We ran revPBE on FeSiO3 (space group Pbca) and found that its theoretical band-gap energy is 0.8 eV.
We ran DFT-HSE06 on Y2MgO4 (space group Imma) and found that its theoretical band-gap energy is 5.2 eV.
We ran DFT-r2SCAN on the (010) face of rubidium hyperoxide (RbO2) (space group C2/c) (film 6.8 angstroms in thickness) and found that its theoretical band-gap energy is 0.0 eV.
We ran PBEsol+D3(BJ) on Ga4N2PAs (space group Amm2) and found that its theoretical band-gap energy is 0.0 eV.
When AlSiCN (space group Pmn21) is calculated with DD-RSH-CAM, the theoretical band-gap energy is 4.5 eV.
We ran DFT-HSE06 on UNaBr6 (space group C2/c) and found that its theoretical band-gap energy is 3.0 eV.
We ran r2SCAN+D3(BJ) on Pt8VNb (space group Cmmm) and found that its theoretical band-gap energy is 0.0 eV.
We ran DFT-HSE06 on Ta2MnZn2O8 (space group C2/c) and found that its theoretical band-gap energy is 4.1 eV.
We ran DFT-HSE06 on Cs2NaBiBr6 (space group P21/c) and found that its theoretical band-gap energy is 4.0 eV.
When Cu2AcLiSb2 (space group P-3m1) is calculated with DFT-HSE06, the theoretical band-gap energy is 0.0 eV.
When ZrLi2K2O4 (space group C2/m) is calculated with DFT-r2SCAN, the theoretical band-gap energy is 4.3 eV.
We ran DFT-HSE06 on K2GeSeS2 (space group P-1) and found that its theoretical band-gap energy is 3.3 eV.
When MgSiAsP (space group Cc) is calculated with r2SCAN+rVV10, the theoretical band-gap energy is 1.5 eV.
We ran r2SCAN+D3(BJ)-ATM on AlYCO (space group R-3m) and found that its theoretical band-gap energy is 0.8 eV.
When SnZrI6 (space group R-3) is calculated with DFT-HSE06, the theoretical band-gap energy is 1.7 eV.
We ran DFT-r2SCAN on a (110) surface slab of AgPt (~8 Å slab cut parallel to {100} of the cubic parent structure, with Cd occupying the outermost Ag sites) and found that its theoretical band-gap energy is 0.0 eV.
When W5TaTi2 (space group C2/m) is calculated with DFT-HSE06, the theoretical band-gap energy is 0.0 eV.
When Ni4CaS4O4 (space group C2/m) is calculated with DFT-HSE06, the theoretical band-gap energy is 0.0 eV.
We ran DFT-r2SCAN on CuNi2MnN (space group P4/mmm) and found that its theoretical band-gap energy is 0.0 eV.
We ran DFT-HSE06 on C8H12FeKN8 (space group C2/c) and found that its theoretical band-gap energy is 3.1 eV.
When AlSn2NbO6 (space group Amm2) is calculated with WC, the theoretical band-gap energy is 1.5 eV.
When KSnAs (space group P63mc) is calculated with HSE06+D3, the theoretical band-gap energy is 1.2 eV. As measured, it has an optical gap of 0.65 eV (from a Tauc plot for an indirect gap, at an unstated temperature, by diffuse reflectance).
We ran M06-2X on yttrium pentaphosphide (YP5) (space group P2_1/m) (uniaxially strained by +3% along [100], zero transverse strain) and found that its theoretical band-gap energy is 2.7 eV.
We ran DFT-HSE06 on ordered Ga0.125Al0.875N (space group Cm) and found that its theoretical band-gap energy is 5.2 eV.